Calculations on Ag2PbWO6 [R3] with DFT-r2SCAN yield a volumetric mass density of 8.34 g/cm^3, an E$_{hull}$ (compound itself excluded from the hull) of 107 meV per atom and a cohesive energy of the solid of 4.56 eV per atom. With DFT-r2SCAN, we obtain for SrIr3Si2 [P6/mmm] a volumetric mass density of 11.87 g/cm^3, a cohesive energy of the solid of 6.24 eV per atom and a N(E$_F$) of 0.32 per eV per atom. With r2SCAN+U, we obtain for CoO$_2$ [Pa-3, #205] a volumetric mass density of 6.31 g/cm^3 and an E$_{hull}$ (compound itself excluded from the hull) of 189 meV per atom. With DFT-r2SCAN, we obtain for double perovskite Ba$_2$CdReO$_6$ a volumetric mass density of 7.66 g/cm^3, an E$_{hull}$ (compound itself excluded from the hull) of -16 meV per atom and a cohesive energy of the solid of 5.31 eV per atom. With r2SCAN+rVV10, we obtain for LaTe$_3$ [Cmcm, #63] a volumetric mass density of 6.70 g/cm^3, a cohesive energy of the solid of 4.19 eV per atom and a N(E$_F$) of 0.196 per eV per atom. In the lab, LaTe3 (Cmcm) shows a density of 6.88 g/cm³ (orthorhombic (pseudotetragonal)). With DFT-PBE, we obtain for CsI [R-3, #148] a volumetric mass density of 1.79 g/cm^3, an E$_{hull}$ (compound itself excluded from the hull) of 107 meV per atom and a cohesive energy of the solid of 2.48 eV per atom. Experiment gives CsI (CsCl type, Pm-3m) a density of 4.51 g/cm³. Experiment gives CsI (Pm-3m) a cohesive energy of 2.68 eV per atom. With DFT-r2SCAN, we obtain for Sr$_3$Ti$_2$Nb$_4$O$_{11}$ [P4/mmm, #123] a volumetric mass density of 5.76 g/cm^3, an E$_{hull}$ (compound itself excluded from the hull) of 100 meV per atom, a cohesive energy of the solid of 6.45 eV per atom and a N(E$_F$) of 0.16 per eV per atom. With r2SCAN+U+rVV10, we obtain for K$_2$VO$_3$ [Cmcm, #63] a volumetric mass density of 3.24 g/cm^3 and an E$_{hull}$ (compound itself excluded from the hull) of -20 meV per atom. Calculations on B1 BaS with r2SCAN+rVV10 yield a volumetric mass density of 4.31 g/cm^3, an E$_{hull}$ (compound itself excluded from the hull) of -327 meV per atom and a cohesive energy of the solid of 5.10 eV per atom. As measured, it has a density of 4.25 g/cm³ (cubic, 298 K) and a cohesive energy of 218 kcal/mol. With r2SCAN+rVV10, we obtain for LiAgI$_2$ [P-4m2, #115] a volumetric mass density of 4.60 g/cm^3, an E$_{hull}$ (compound itself excluded from the hull) of 14 meV per atom and a cohesive energy of the solid of 2.73 eV per atom. Calculations on LaLuF$_6$ [P-6, #174] with DFT-r2SCAN yield a volumetric mass density of 6.12 g/cm^3, an E$_{hull}$ (compound itself excluded from the hull) of 56 meV per atom and a cohesive energy of the solid of 6.09 eV per atom. With DFT-r2SCAN, we obtain for NaEuGaS$_3$ [C2/m, #12] a volumetric mass density of 3.95 g/cm^3 and a cohesive energy of the solid of 3.97 eV per atom. Calculations on ZrTe3 [P21/m] with rev-vdW-DF2 yield a volumetric mass density of 6.76 g/cm^3, an E$_{hull}$ (compound itself excluded from the hull) of -28 meV per atom and a N(E$_F$) of 0.31 per eV per atom. Experiment gives ZrTe3 (P21/m) a density of 6970 kg/m³. With DFT-r2SCAN, we obtain for ScCoSn [Imm2, #44] a volumetric mass density of 6.49 g/cm^3, an E$_{hull}$ (compound itself excluded from the hull) of 89 meV per atom, a cohesive energy of the solid of 4.38 eV per atom and a N(E$_F$) of 0.45 per eV per atom. With r2SCAN+rVV10, we obtain for ZrTeI [F-43m] a volumetric mass density of 5.90 g/cm^3, an E$_{hull}$ (compound itself excluded from the hull) of 23 meV per atom and a cohesive energy of the solid of 4.38 eV per atom. Calculations on LaB$_3$O$_6$ [R3, #146] with DFT-r2SCAN yield a volumetric mass density of 5.08 g/cm^3, an E$_{hull}$ (compound itself excluded from the hull) of 25 meV per atom and a cohesive energy of the solid of 6.91 eV per atom. In the lab, LaB3O6 (monoclinic, C2/c) shows a density of 4.18 g/cm³ (single crystal). Calculations on C15 CaIr2 [Fd-3m] with DFT-PBEsol yield a volumetric mass density of 13.45 g/cm^3, a mean nearest-neighbour distance of 2.799 Å, a length of lattice vector a of 7.486 Å and a mean distance d$_{avg}$ of the 16 nearest atoms from the Ca site of 3.138 Å. Measurements on it find a = 7.545 Å (powder). Calculations on tavorite-type Fe(SO$_4$)(OH) with r2SCAN+U yield a volumetric mass density of 3.29 g/cm^3. Calculations on Th$_3$O$_2$Te$_3$Cl$_2$ [P2$_1$/m, #11] with r2SCAN+rVV10 yield a volumetric mass density of 8.09 g/cm^3 and a cohesive energy of the solid of 6.02 eV per atom. With DFT-r2SCAN, we obtain for ScAlSn [Cmcm] a volumetric mass density of 5.08 g/cm^3, a cohesive energy of the solid of 4.04 eV per atom and a N(E$_F$) of 0.508 per eV per atom. Calculations on KTl$_2$CrCl$_6$ [R-3, #148] with DFT-r2SCAN yield a volumetric mass density of 4.14 g/cm^3 and a cohesive energy of the solid of 3.18 eV per atom. With DFT-r2SCAN, we obtain for NaCu$_4$Te$_3$ [P-6m2, #187] a volumetric mass density of 6.19 g/cm^3 and an E$_{hull}$ (compound itself excluded from the hull) of 12 meV per atom. With DFT-r2SCAN, we obtain for WRu3Ga2 [I4/mmm] a volumetric mass density of 12.44 g/cm^3, an E$_{hull}$ (compound itself excluded from the hull) of -25 meV per atom, a cohesive energy of the solid of 5.74 eV per atom and a N(E$_F$) of 0.166 per eV per atom. Calculations on Cs6Fe2Cl5F7 [P4/mmm] with r2SCAN+U+rVV10 yield a volumetric mass density of 4.18 g/cm^3 and an E$_{hull}$ (compound itself excluded from the hull) of 16 meV per atom.